According to SevenNet-0 (machine-learned potential), γ-TiCu (under biaxial strain of -1.2% in the (110) plane) has a cell volume per atom of 14.2 Å^3/atom. As measured, unstrained TiCu (P4/nmm) has a volume of 14.22 Å³/atom (diffraction).

According to r²SCAN+rVV10, Hf(SO4)(TeO3) [P3] has a cell volume per atom of 15.2 Å^3/atom.

At the PBE level, BaCuAs [P6₃/mmc, #194] shows a cell volume per atom of 25.5 Å^3/atom.

At the r²SCAN+rVV10 level, sodium azide (NaN₃) [R3̄m, #166] (under biaxial strain of +0.8% in the (0001) plane) shows a cell volume per atom of 14.0 Å^3/atom.